| formula | symmetry | case | experimental value | theory | remark | result |
|---|---|---|---|---|---|---|
| Tl3BiPu2Te6 | C2/m | - | - | HSE06 | - | theoretical direct gap Eg^dir 1.00 eV |
| Nowotny–Juza ZnLiAs | - | - | band gap = 1.51 eV (300 K, optical absorption edge) | HSE06 | - | theoretical direct gap Eg^dir 1.66 eV |
| Cs4SeS | No. 123 | - | - | HSE06 | - | theoretical direct gap Eg^dir 2.80 eV; theoretical energy gap including spin-orbit interaction 2.77 eV |
| Cd2HgTe2Se | No. 119 | - | - | r2SCAN+rVV10 | - | theoretical direct gap Eg^dir 0.37 eV |
| Ba4Mg(CN2)4F2 | P21/c | - | - | HSE06 | - | theoretical direct gap Eg^dir 5.00 eV; theoretical energy gap including spin-orbit interaction 5.00 eV; theoretical density 4.46 g/cm^3; decomposition energy (negative if stable) 6 meV/atom |
| LaBa2SbO6 | No. 225 | - | - | HSE06 | - | theoretical direct gap Eg^dir 5.83 eV; theoretical energy gap including spin-orbit interaction 5.82 eV; theoretical minimum direct band gap with spin-orbit coupling 5.82 eV |
| MnLa2N3 | No. 71 | - | - | r2SCAN | - | theoretical direct gap Eg^dir 0.34 eV |
| TmNaS2 | No. 166 | - | - | HSE06 | 4f levels left out | theoretical direct gap Eg^dir 4.23 eV; theoretical energy gap including spin-orbit interaction 3.17 eV |
| C12H17NO5S | P-1 | - | - | HSE06 | - | theoretical direct gap Eg^dir 5.02 eV; theoretical energy gap including spin-orbit interaction 5.00 eV |
| MoIn2O6 | No. 150 | - | - | r2SCAN+U+rVV10 | - | theoretical direct gap Eg^dir 2.49 eV |
| Sr4GeAs4 | No. 137 | - | - | HSE06 | - | theoretical direct gap Eg^dir 0.66 eV; theoretical energy gap including spin-orbit interaction 0.59 eV |
| Cu4OF6 | P1 | - | - | HSE06 | - | theoretical direct gap Eg^dir 4.13 eV |
| Sn2SrBa3 | No. 72 | - | - | HSE06 | - | theoretical direct gap Eg^dir 0.37 eV; theoretical energy gap including spin-orbit interaction 0.27 eV; theoretical minimum direct band gap with spin-orbit coupling 0.27 eV |
| wolframite TaInO4 | - | r2SCAN-optimized structure | - | CAM-B3LYP | - | theoretical direct gap Eg^dir 8.65 eV |
| BaSb2F12 | No. 2 | - | - | HSE06+D3 | - | theoretical direct gap Eg^dir 7.56 eV; theoretical energy gap including spin-orbit interaction 7.57 eV; theoretical density 4.63 g/cm^3; decomposition energy (negative if stable) -50 meV/atom |
| HoErO2S | P3m1 | - | - | HSE06 | 4f levels left out | theoretical direct gap Eg^dir 4.31 eV |